At the DFT (PBEsol) level, Pd4Ni4Pt [I4/mmm] shows a density of electronic states g(E) within roughly 0.4 eV on either side of the Fermi level of 1.469 states/eV per atom, a spin polarisation near the Fermi level of -51.47 %, a VRH shear modulus G of 80.47 GPa, a VRH Young's modulus of 214.8 GPa, an elastic stiffness constant C11 of 335.4 GPa and an elastic stiffness constant C12 of 137.6 GPa.

At the DFT (PBEsol) level, ZrTaGaC [P-6m2] shows a density of electronic states g(E) within roughly 0.4 eV on either side of the Fermi level of 0.384 states/eV per atom.

According to DFT (PBEsol), Ti2Ru3Ir3Al4 [Imm2, no. 44] has a density of electronic states g(E) within roughly 0.4 eV on either side of the Fermi level of 0.275 states/eV per atom.

At the r2SCAN meta-GGA level, Cu4In3Bi [C2/c, no. 15] shows a density of electronic states g(E) within roughly 0.4 eV on either side of the Fermi level of 0.340 states/eV per atom.

According to r2SCAN meta-GGA, Sr2Pd4SnGe3 [P-4m2, no. 115] has a density of electronic states g(E) within roughly 0.4 eV on either side of the Fermi level of 0.468 states/eV per atom.

According to N12, L12 CrPt3 [Pm-3m, no. 221] has a density of electronic states g(E) within roughly 0.4 eV on either side of the Fermi level of 1.155 states/eV per atom, a spin polarisation near the Fermi level of 58.51 % and a maximum spin magnetic moment on a single atom of 2.597 μB. When it is measured, the ordered moment is 2.88 μB (for Cr, polarized neutron diffraction).

According to HSE06 hybrid DFT, Ge replacing Si (Ge_Si) in PuRu2Si2 [I4/mmm, no. 139] (1 in 10) has a density of electronic states g(E) within roughly 0.4 eV on either side of the Fermi level of 0.384 states/eV per atom, a spin polarisation near the Fermi level of -1.38 %, a M_tot per cell of 25.62 μB and a maximum spin magnetic moment on a single atom of 4.857 μB.

At the r2SCAN meta-GGA level, Co9NiIr2 [P-62m, no. 189] shows a density of electronic states g(E) within roughly 0.4 eV on either side of the Fermi level of 0.805 states/eV per atom, a spin polarisation near the Fermi level of -54.02 %, a highest Γ-point phonon frequency of the simulation cell of 275.1 1/cm, a maximum spin magnetic moment on a single atom of 1.963 μB and an excess enthalpy over a mechanical mixture of P-6m2 Co3Ni and P-6m2 Co3Ir of -26.65 meV/atom.